* Tl2U3Te6 (C2/m): r2SCAN+rVV10 sizes of spin moments (with spin-orbit coupling, U) 2.42 μB
* rhombohedral F12Mg3NpRb2 (R-3m): r2SCAN+U magnetisation 0.13 T
* Mg2ZnSe2S (Cmc21), at 300 K: r²SCAN median free path (heat carriers) 150 nm, median speed (heat carriers) 2.2 km/s, median lifetime (heat carriers) 59 ps
* tetragonal Ni6PtRu (P4/mmm): r²SCAN reflectance (450 nm) 68 %, reflectance (550 nm) 70 %, reflectance (633 nm) 68 %, reflectance (650 nm) 68 %
* monoclinic AlAsGaN (Cc), with the lattice vectors of GaAlNP: TM calculated smallest direct gap 1.444 eV
* In0.933Y0.067N (P63mc), randomly substituted solid solution: HSE06 calculated band gap 0.95 eV
* NbS2I2 (C2/m): r2SCAN+rVV10 quadrupole coupling size (I) 678 MHz, highest NQR line (I) 188 MHz
* NiAs-type magnesium telluride, T/K = 300: r2SCAN+rVV10 lattice thermal conductivity (a) 2.5 W/(m K), lattice thermal conductivity (b) 2.5 W/(m K), lattice thermal conductivity (c) 3.8 W/(m K)
* orthorhombic FeZn2Zr3 (Cmmm): r²SCAN field gradient Vzz (Fe) -0.44 ×10²¹ V/m², field gradient's asymmetry (Fe) 0.70
* monoclinic Al2Br8Ti (C2/c): r2SCAN+U+rVV10 and HSE06 static dielectric constant 4.2
* triclinic NiWO4 (nickel tungsten oxide) (P-1): r2SCAN+U largest atomic moment 1.69 μB, magnetisation 0.00 T, lead of parallel spins over the best other order -1 meV per magnetic atom; vs experimental value: NiWO4 (P2/c): ordered moment = 2.25 μB (for Ni, by neutron diffraction, on a single crystal)
* monoclinic B2Cu2SSe3 (C2), T/K = 300: r²SCAN cubic forces at classical thermal displacements percent of harmonic 16, four phonon percent of heat carrying phonons scattering 6, tunnelling percent of conductivity 2
* monoclinic Ge2HoNaTe4 (P21/m): HSE06 (remark: 4f levels left out) calculated least direct gap 1.22 eV, calculated band gap with spin-orbit coupling 1.17 eV
* tetragonal Al3As2CuSe2 (P-4m2): derived from AMSET without the carriers' screening of phonons (r2SCAN's bands fitted to HSE06's, with spin-orbit coupling), and from the phonons' Boltzmann equation (r2SCAN) peak figure of merit with electrons at 600 K for the lattice scaled from 300 K 0.272
* BaP (P-62m), at 300 K: r2SCAN+rVV10 frequency below which heat is carried (50%) 37 cm-1, frequency below which heat is carried (90%) 87 cm-1
* trigonal PdTe2 (palladium ditelluride) (P-3m1), Si as a dilute alloying solute: r2SCAN+rVV10 (remark: it replaces Pd) heat of solution at saturation 0.26 eV, change of volume 0.4 Å³ per solute atom